Simulation summary

formula & space group & case & method & remark & computed band gap [eV] & experiment \\
\hline
Zn$_2$MnTe$_3$ & Cc, #9 & - & hybrid DFT (HSE06) & - & 2.7 & - \\
Sc2AlGaN4 & C2/m & - & r²SCAN+SOC & - & 1.5 & - \\
CsZn2UCl8 & R-3 & - & hybrid DFT (HSE06) & - & 3.2 & - \\
TaCo$_2$ & Fd-3m, #227 & - & HISS & - & 0.0 & - \\
Li$_2$CrHf$_2$S$_6$ & C2/m, #12 & - & DFT (r2SCAN) & - & 0.2 & - \\
K$_2$CuGa$_3$Se$_6$ & C2/c, #15 & - & r²SCAN+rVV10 & - & 1.7 & - \\
C6H8Te4 & P1 & at 4 GPa & MN12-SX & - & 1.1 & - \\
Ba$_2$HfS$_2$Se$_2$ & I4/mmm, #139 & - & DFT (r2SCAN) & - & 1.0 & - \\
Sr4RhZn3 & Pmm2 & - & DFT (r2SCAN) & - & 0.0 & - \\
ordered Cd$_{0.2}$Hg$_{0.8}$Se$_{0.2}$Te$_{0.8}$ & Imm2, #44 & (010) face, 9.1 Å film & HISS & - & 1.5 & - \\
AlGeP & P3m1 & on the lattice of AlSiP & DFT (PBEsol) & - & 0.5 & - \\
BaNi5B2 & Immm & - & DFT (r2SCAN) & - & 0.0 & - \\
antiperovskite Ca3SnO & Pm-3m & - & hybrid DFT (HSE06) & doubtful & 0.5 & - \\
Cs$_5$AuSOSe & P4mm, #99 & - & hybrid DFT (HSE06) & - & 2.6 & - \\
Na$_3$AmF$_8$ & I4/mmm, #139 & - & DFT (r2SCAN) & - & 0.8 & - \\
CeRePO & P4/nmm & - & hybrid DFT (HSE06) & - & 0.0 & - \\
Heusler MnCo$_2$Ge & - & +1% biaxial strain in the (111) plane & DFT (r2SCAN) & - & 0.0 & unstrained MnCo2Ge (L21 Heusler, Fm-3m): band gap = 0 eV (metallic, no gap) \\
MnPdAu & Cm, #8 & - & DFT (r2SCAN) & - & 0.0 & - \\
AgSb & P2$_1$/m, #11 & - & BLYP & - & 0.0 & - \\
SnGe$_2$Te$_2$Se & Cmc2$_1$, #36 & - & hybrid DFT (HSE06) & - & 0.8 & - \\
C9H20N2O4 & P21 & - & hybrid DFT (HSE06) & - & 6.8 & - \\
Pb2BiNbO6 & C2/m & - & TASK & - & 2.6 & - \\
PtAs2 & Pa-3 & on the r2SCAN structure & PBEsol+DMFT at 600 K with a fixed double counting, paramagnetic & - & 0.0 & band gap = 0.8 eV (thermal gap) \\
Co$_3$Mo$_8$N$_{12}$ & P-31m, #162 & - & DFT (r2SCAN) & - & 0.0 & - \\